Computed values

| crystal | symmetry | method | remark | result | observed |
|---|---|---|---|---|---|
| Zn₂SeS | P4̄m2 | r2SCAN | - | band-gap shift per unit pressure 56.4 meV/GPa; calculated slope of E_g versus the natural logarithm of volume -4.04 eV; calculated dE_g^dir/d ln V -4.04 eV; bulk modulus of elasticity 71.6 GPa | - |
| Sr₈V₆O₁₉ | C2 | r²SCAN+U | - | band-gap shift per unit pressure -21.6 meV/GPa; calculated slope of E_g versus the natural logarithm of volume 3.04 eV; volume dependence of the magnetic moment, ∂ln m/∂ln V 0.28; bulk modulus of elasticity 141 GPa | - |
| CoMn(PO4)2 | P21/m | r²SCAN+U | - | band-gap shift per unit pressure -5.2 meV/GPa; calculated slope of E_g versus the natural logarithm of volume 0.35 eV; calculated dE_g^dir/d ln V 0.35 eV; volume dependence of the magnetic moment, ∂ln m/∂ln V 0.12; bulk modulus of elasticity 66.7 GPa | - |
| BaCuO2Br | Cmcm | r2SCAN | - | band-gap shift per unit pressure 4.8 meV/GPa; calculated slope of E_g versus the natural logarithm of volume -0.19 eV; calculated dE_g^dir/d ln V -0.25 eV; bulk modulus of elasticity 38.4 GPa | - |
| Sc₄O₄Se₃ | Amm2 | r2SCAN | - | band-gap shift per unit pressure 13.3 meV/GPa; calculated slope of E_g versus the natural logarithm of volume -1.40 eV; calculated dE_g^dir/d ln V -1.34 eV; bulk modulus of elasticity 106 GPa | - |
| La2ZnMnO6 | C2/m | r²SCAN+U | - | band-gap shift per unit pressure 19.8 meV/GPa; calculated slope of E_g versus the natural logarithm of volume -3.39 eV; calculated dE_g^dir/d ln V -2.96 eV; volume dependence of the magnetic moment, ∂ln m/∂ln V 0.40; bulk modulus of elasticity 171 GPa | - |
| LiGaGeO₄ | R3̄ | r2SCAN | - | band-gap shift per unit pressure 44.1 meV/GPa; calculated slope of E_g versus the natural logarithm of volume -3.63 eV; calculated dE_g^dir/d ln V -3.63 eV; bulk modulus of elasticity 82.2 GPa | - |
| CaCd2P2 | P-3m1 | r2SCAN | - | band-gap shift per unit pressure 55.8 meV/GPa; calculated slope of E_g versus the natural logarithm of volume -3.44 eV; calculated dE_g^dir/d ln V -3.44 eV; bulk modulus of elasticity 61.7 GPa | - |
| zirconium trisulphide (ZrS₃) | P2₁/m | r²SCAN+rVV10 | - | band-gap shift per unit pressure -24.8 meV/GPa; calculated slope of E_g versus the natural logarithm of volume 0.94 eV; calculated dE_g^dir/d ln V -0.38 eV; bulk modulus of elasticity 37.9 GPa | - |
| CaCrF₄ | I4/mcm | r²SCAN+U | - | band-gap shift per unit pressure -2.9 meV/GPa; calculated slope of E_g versus the natural logarithm of volume 0.24 eV; calculated dE_g^dir/d ln V 0.24 eV; volume dependence of the magnetic moment, ∂ln m/∂ln V 0.03; bulk modulus of elasticity 83.8 GPa | - |
| Ca₆AlN₅ | P6₃/mcm | r2SCAN | - | band-gap shift per unit pressure -12.7 meV/GPa; calculated slope of E_g versus the natural logarithm of volume 1.01 eV; calculated dE_g^dir/d ln V 1.64 eV; bulk modulus of elasticity 79.2 GPa | - |
| Nd₂HgO₄ | C2/m | r2SCAN | 4f levels left out | band-gap shift per unit pressure 4.9 meV/GPa; calculated slope of E_g versus the natural logarithm of volume -0.50 eV; calculated dE_g^dir/d ln V -0.74 eV; bulk modulus of elasticity 103 GPa | - |
| laurionite-type lead hydroxide iodide | - | r2SCAN | - | band-gap shift per unit pressure 49.4 meV/GPa; calculated slope of E_g versus the natural logarithm of volume -1.21 eV; calculated dE_g^dir/d ln V -1.48 eV; bulk modulus of elasticity 24.5 GPa | - |
| CrMoF₆ | R3̄ | r²SCAN+U | - | band-gap shift per unit pressure 16.7 meV/GPa; calculated slope of E_g versus the natural logarithm of volume -0.48 eV; calculated dE_g^dir/d ln V -1.12 eV; volume dependence of the magnetic moment, ∂ln m/∂ln V 0.00; bulk modulus of elasticity 28.9 GPa | - |
| monoclinic copper germanium sulphide | - | r2SCAN | - | band-gap shift per unit pressure 45.4 meV/GPa; calculated slope of E_g versus the natural logarithm of volume -3.73 eV; calculated dE_g^dir/d ln V -3.73 eV; bulk modulus of elasticity 82.1 GPa | - |
| KNaPrTaO₅ | P4/nmm | r2SCAN | 4f levels left out | band-gap shift per unit pressure 7.3 meV/GPa; calculated slope of E_g versus the natural logarithm of volume -0.59 eV; calculated dE_g^dir/d ln V -0.60 eV; bulk modulus of elasticity 80.3 GPa | - |
| Pr₃GeO₅(PO₄) | P2₁/c | r2SCAN | 4f levels left out | band-gap shift per unit pressure 47.2 meV/GPa; calculated slope of E_g versus the natural logarithm of volume -4.96 eV; calculated dE_g^dir/d ln V -4.31 eV; bulk modulus of elasticity 105 GPa | - |
| C6H4AgN3O3 | P-1 | r²SCAN+rVV10 | - | band-gap shift per unit pressure -61.3 meV/GPa; calculated slope of E_g versus the natural logarithm of volume 1.49 eV; calculated dE_g^dir/d ln V 1.15 eV; bulk modulus of elasticity 24.3 GPa | - |
| Rb2K2CdAs2 | R-3m | r²SCAN+rVV10 | - | band-gap shift per unit pressure 87.6 meV/GPa; calculated slope of E_g versus the natural logarithm of volume -1.41 eV; calculated dE_g^dir/d ln V -1.95 eV; bulk modulus of elasticity 16.1 GPa | - |
| Sm4O4Se3 | Amm2 | r2SCAN | 4f levels left out | band-gap shift per unit pressure 13.8 meV/GPa; calculated slope of E_g versus the natural logarithm of volume -1.27 eV; calculated dE_g^dir/d ln V -1.27 eV; bulk modulus of elasticity 91.5 GPa | - |
| C12H12O6P2Pb | C2/c | r²SCAN+rVV10 | - | band-gap shift per unit pressure -128 meV/GPa; calculated slope of E_g versus the natural logarithm of volume 2.38 eV; calculated dE_g^dir/d ln V 1.91 eV; bulk modulus of elasticity 18.5 GPa | - |
| AgCuSe | Cmcm | r2SCAN | - | band-gap shift per unit pressure 14.7 meV/GPa; calculated slope of E_g versus the natural logarithm of volume -0.55 eV; calculated dE_g^dir/d ln V -0.56 eV; bulk modulus of elasticity 37.0 GPa | - |
| C₁₄H₁₁N₅ | P1̄ | r²SCAN+rVV10 | - | band-gap shift per unit pressure -122 meV/GPa; calculated slope of E_g versus the natural logarithm of volume 1.53 eV; calculated dE_g^dir/d ln V 1.35 eV; bulk modulus of elasticity 12.6 GPa | - |
| Cs₂CrF₆ | Fm3̄m | r²SCAN+U | - | band-gap shift per unit pressure -25.3 meV/GPa; calculated slope of E_g versus the natural logarithm of volume 0.47 eV; calculated dE_g^dir/d ln V 0.27 eV; volume dependence of the magnetic moment, ∂ln m/∂ln V 0.01; bulk modulus of elasticity 18.4 GPa | - |
| BaSrAl₄O₈ | Imm2 | r2SCAN | - | band-gap shift per unit pressure 64.6 meV/GPa; calculated slope of E_g versus the natural logarithm of volume -5.83 eV; calculated dE_g^dir/d ln V -5.07 eV; bulk modulus of elasticity 90.2 GPa | - |
| C₁₄H₆K₂O₁₈Tb₂ | P1̄ | r²SCAN+rVV10 | 4f levels left out | band-gap shift per unit pressure -25.7 meV/GPa; calculated slope of E_g versus the natural logarithm of volume 0.88 eV; calculated dE_g^dir/d ln V 0.87 eV; bulk modulus of elasticity 34.1 GPa | - |
| manganese metatitanate (MnTiO₃) | C2/m | r²SCAN+U | - | band-gap shift per unit pressure -24.7 meV/GPa; calculated slope of E_g versus the natural logarithm of volume 2.52 eV; calculated dE_g^dir/d ln V 2.56 eV; volume dependence of the magnetic moment, ∂ln m/∂ln V 0.08; bulk modulus of elasticity 102 GPa | MnTiO3 (LiNbO3 structure (MnTiO3 II), R3c): bulk modulus 158 GPa (isothermal) |
| Rb₃Cd₂Cl₂F₅ | I4/mmm | r2SCAN | - | band-gap shift per unit pressure 62.5 meV/GPa; calculated slope of E_g versus the natural logarithm of volume -2.21 eV; calculated dE_g^dir/d ln V -2.50 eV; bulk modulus of elasticity 35.3 GPa | - |
| SrZrO2S | P4mm | r2SCAN | - | band-gap shift per unit pressure 52.4 meV/GPa; calculated slope of E_g versus the natural logarithm of volume -4.61 eV; calculated dE_g^dir/d ln V -2.81 eV; bulk modulus of elasticity 88.1 GPa | - |
| CaMn₂Bi₂ | P2₁/m | r2SCAN | - | band-gap shift per unit pressure -17.3 meV/GPa; calculated slope of E_g versus the natural logarithm of volume 0.70 eV; calculated dE_g^dir/d ln V 0.91 eV; volume dependence of the magnetic moment, ∂ln m/∂ln V 0.27; bulk modulus of elasticity 40.5 GPa | CaMn2Bi2 (trigonal La2O3-type, P-3m1): bulk modulus 38.6 GPa (single crystal, 296 K, single-crystal XRD compression curve) |
| AgFeF₅ | C2/c | r²SCAN+U | - | band-gap shift per unit pressure 41.0 meV/GPa; calculated slope of E_g versus the natural logarithm of volume -1.12 eV; calculated dE_g^dir/d ln V 0.01 eV; volume dependence of the magnetic moment, ∂ln m/∂ln V 0.02; bulk modulus of elasticity 27.2 GPa | - |
| Ag₂MgPdF₆ | C2/m | r2SCAN | - | band-gap shift per unit pressure -34.4 meV/GPa; calculated slope of E_g versus the natural logarithm of volume 2.24 eV; calculated dE_g^dir/d ln V 2.24 eV; bulk modulus of elasticity 65.2 GPa | - |